Simulation summary

Sc₆Ag₅Au [Cmmm, orthorhombic]
functional: r2SCAN
mean Bader atomic volume of scandium: 11.9 Å3
mean Bader atomic volume of silver: 27.1 Å3
mean Bader atomic volume of gold: 30.7 Å3

LiCaAlSb₂ [P3m1, trigonal], temperature: 300, grain: 50
functional: r2SCAN
phonon thermal conductivity along the c axis at room temperature from r2SCAN Boltzmann transport calculations: 4.10 W/m·K
proportion of κ_lat remaining with grain-boundary scattering in 50 nm grains at room temperature (r²SCAN meta-GGA): 52 %

SrTe₂ [I4/mcm, tetragonal]
functional: r2SCAN+U+rVV10
ΔE_f: -1.35 eV/atom

ZrO2 [P42/nmc], at 10 GPa
functional: r2SCAN
volume per atom: 10.8 Å3/atom
lab value: ZrO2 (P42/nmc) at ambient pressure: volume = 11.16 Å³/atom (diffraction)

Li₂PdBr₆ [P3̄1m, trigonal]
functional: r2SCAN+rVV10
electron density-of-states effective mass: 8.7 m₀
300 K effective density of conduction-band states N_C: 6.5e+20 per cm³
energy difference between the first and second conduction bands: 0.00 eV
effective mass of holes: 3.2 m₀
valence band DOS mass: 7.2 m₀
300 K effective density of valence-band states N_V: 4.8e+20 per cm³

La₂Pd₅Al₃ [Ibam, orthorhombic]
functional: r2SCAN
unscreened plasma frequency: 3.08 eV
rms Fermi velocity ⟨v_F²⟩^(1/2): 3.68 ×10⁵ m/s
ρλ: 20.8 ×10⁻¹⁶ Ω m²
smallest intraband plasma frequency: 2.74 eV
ħω_p (max): 3.39 eV
ρ × λ (best axis): 19.1 ×10⁻¹⁶ Ω m²

spinel-structured ZnAl₂O₄(001) with a Rh(001) overlayer
functional: r2SCAN+rVV10
remark: this method failed a lab check: a work of adhesion's change between two substrates
work of separation: 1.46 J/m²
work of adhesion (limited to the metal's work of cohesion): 1.46 J/m²
contact angle θ: 122 degrees

Ti2V2GaAlC2 [P-6m2]
functional: r2SCAN
shear modulus μ: 123 GPa
modulus of elasticity: 297 GPa

HfZrO₄ [Pc, monoclinic], Al_Zr–Al_Hf complex, ordered alloy
functional: r2SCAN
metastable trap level E_t − E_v (1−/2−): 0.43 eV

Li₄Ag₃ [I4/mmm, tetragonal]
functional: PET-OMAD-S (machine-learned potential)
volume per atom: 15.4 Å3/atom

LiTlHPO₃ [C2, monoclinic]
functional: r2SCAN
remark: signs depend on the cell's orientation
nonlinear optical coefficient d23: 3.53 pm/V
nonlinear optical coefficient d22: -3.52 pm/V
nonlinear optical coefficient d16: 0.79 pm/V
nonlinear optical coefficient d14: -0.38 pm/V

ZnO(0001̄) with a Ti overlayer
functional: r2SCAN with HSE06 band edges
remark: this method failed its lab check
Schottky barrier Φ_n: -0.80 eV
Schottky barrier Φ_p: 3.30 eV

Ca₃BiAs [Pmmn, orthorhombic]
functional: r2SCAN+rVV10
elastic stiffness constant C11: 83.9 GPa
elastic stiffness constant C12: 20.4 GPa
elastic stiffness constant C13: 38.4 GPa
elastic stiffness constant C22: 72.2 GPa
elastic stiffness constant C23: 18.5 GPa
elastic stiffness constant C33: 65.3 GPa

C9H7N3 [P-1]
functional: r2SCAN+rVV10
volume per atom: 10.1 Å3/atom
lab value: volume = 10.68 Å³/atom (100 K, diffraction)

CaB4S7 [Pmn21], interstitial H, in the growth that favours it most
functional: r2SCAN with HSE06 band edges
ΔE_f(q = +1) with the Fermi energy at the VBM: -0.05 eV
ΔE_f(q = -1) with the Fermi energy at the VBM: 3.56 eV

SrGaGeH [P3m1, trigonal], at 600 kelvin
functional: r2SCAN
lattice thermal conductivity κ_L of an individual 100 nm crystallite along the a axis: 3.8 W/m·K
intragrain lattice thermal conductivity along b for a grain size of 100 nm: 3.8 W/m·K
lattice thermal conductivity κ_L of an individual 100 nm crystallite along the c axis: 2.3 W/m·K

SrBi₃ [Pm3̄m, cubic]
functional: r2SCAN
median phonon energy weighted by contribution to the resistivity at 77 K: 3.8 meV

BaCdO₂ [Pnma, orthorhombic]
functional: r2SCAN+rVV10
crystallographic density D_x: 7.02 g/cm^3
decomposition energy ΔE_d (compound minus competing phases): -21 meV/atom
cohesive energy of the solid: 4.43 eV/atom

C₁₀H₁₆Cl₂N₄O₈ [P1̄, triclinic]
functional: r2SCAN+rVV10
mean Bader atomic volume of carbon: 9.3 Å3
mean Bader atomic volume of hydrogen: 5.1 Å3
mean Bader atomic volume of oxygen: 16.2 Å3
mean Bader atomic volume of nitrogen: 12.4 Å3
mean Bader atomic volume of chlorine: 5.4 Å3

GaP, Zn_Ga defect, Δμ at the growth limit of lowest defect ΔH_f
functional: r2SCAN with HSE06 band edges
ΔE_f(q = 0) with the Fermi energy at the VBM: 0.91 eV
ΔE_f(q = -1) with the Fermi energy at the VBM: 0.97 eV

BaAuSb3 [P21/m]
functional: r2SCAN+rVV10
shear modulus μ: 18.4 GPa
modulus of elasticity: 49.3 GPa
Poisson's ratio: 0.34
crystallographic density D_x: 7.94 g/cm^3
bulk modulus: 50.8 GPa
universal anisotropic index: 0.87

CaLaPd₄Ge₂ [P6̄m2, hexagonal]
functional: r2SCAN
volume per atom: 20.1 Å3/atom

Ba₆Mg₇F₂₆(123) slab [Immm, orthorhombic], top layer a half layer of F, then F, 2 F, F, a half layer of F and MgF₅
functional: r2SCAN
shift of the outer F atoms toward the vacuum, relative to the slab midplane: -0.69 Å

KCu₂H₃ [Cmcm, orthorhombic]
functional: r2SCAN
first-neighbor distance r(Cu–H): 1.66 Å
first-neighbor distance r(K–H): 3.05 Å

La₄Sb₃As [Cmmm, orthorhombic]
functional: r2SCAN+rVV10
reflectivity (450 nm): 38 %
reflectivity (550 nm): 35 %
reflectivity (633 nm): 34 %
reflectivity (650 nm): 34 %

Sr₃Ca₂LaTe₆ [C2/m, monoclinic]
functional: r2SCAN+rVV10
first-neighbor distance r(Ca–Te): 3.19 Å
first-neighbor distance r(La–Te): 3.24 Å
first-neighbor distance r(Sr–Te): 3.28 Å

Ca₃Al₂Te₆ [R3, rhombohedral], (0001) plane strained biaxially by -1%
functional: PBEsol
calculated band gap: 1.05 eV

Nb₂Ni₂Ir [P4/mbm, tetragonal]
functional: r2SCAN
volume per atom: 14.1 Å3/atom

Ta₂O₅(100) (C2/c) covered by CuAlO₂(112̄0) (P6₃/mmc)
functional: r2SCAN+rVV10
work of separation: 1.38 J/m²
shortest nearest-neighbour distance across the interface: 1.79 Å
interfacial dipole: -0.37 eV

Sr₂GaTaO₆ [I4/m, tetragonal], V_Sr defect
functional: r2SCAN with HSE06 band edges
remark: further charges may be stable
zero-phonon line (ZPL) for electron capture at q = -1: 4.86 eV
Franck–Condon relaxation energy on electron trapping by the -1 charge state: 1.29 eV
mean phonon energy ħω for electron capture at q = -1: 52 meV
Huang–Rhys factor (lower bound) for electron capture in the -1 charge state: 24.6
classical barrier height E_b for radiationless electron capture at defect charge -1: 2.47 eV
luminescence peak if a centre of charge -1 captures an electron radiatively: 3.57 eV

BiMgO₃ [Pnma, orthorhombic]
functional: r2SCAN with spin–orbit coupling
remark: The undoped crystal's own electrons and holes change the coefficient by 10 μV/K or more up to 10²¹ per cm³ at 300 K, up to 10²¹ at 600 K and up to 10²¹ at 900 K, and the second set's often at heavier doping and lower temperature too. Those values hang on the overlap, and on giving electrons and holes the same relaxation time. r2SCAN can close a real gap. HSE06 gives these bands no gap
Seebeck coefficient S (undoped, DOS scattering, 300 K): 11 μV/K
Seebeck coefficient S (undoped, DOS scattering, 600 K): 10 μV/K
Seebeck coefficient S (undoped, DOS scattering, 900 K): 11 μV/K

Ag₃FeF₇ [Cmmm, orthorhombic]
functional: r2SCAN+U
magnetic moment: 0.00 μ_B/atom